Calculated properties

Formula; Space group; System; Method; Calculated energy gap [eV]; experimental value
LaMnSbO6; P312; -; GW (G0W0 from r²SCAN); 4.4; -
As1 Fe1 K1; P4/nmm; -; HSE06; 1.4; -
C20H40Cl2CoN8O6; P-1; -; HSE06; 4.6; -
Te3 Tl2; Cc; -; PBEsol; 0.2; Te3 Tl2 (C2/c): band gap = 0.7 eV (single crystal, conductivity and Hall effect)
Fe4AlSi3; P4/mmm; -; PBEsol; 0.0; -
Co2 Cu3 Pt2; C2/m; -; HSE03; 0.0; -
ordered inverse spinel MgGa2O4; P4122; -; HSE06; 4.8; -
Bi6MnTe10; R-3m; -; r²SCAN+rVV10; 0.8; -
ordered Mg0.75Cd0.25S; R-3m; in the Mg3ZnS4 lattice; PBEsol; 1.9; -
Ba2Sb2O7; C2/m; -; HSE06; 4.1; -
Co1 Ni1 S3; R-3; -; PBEsol; 0.0; -
B1 O3 Rh1; R-3c; -; HSE06; 3.2; -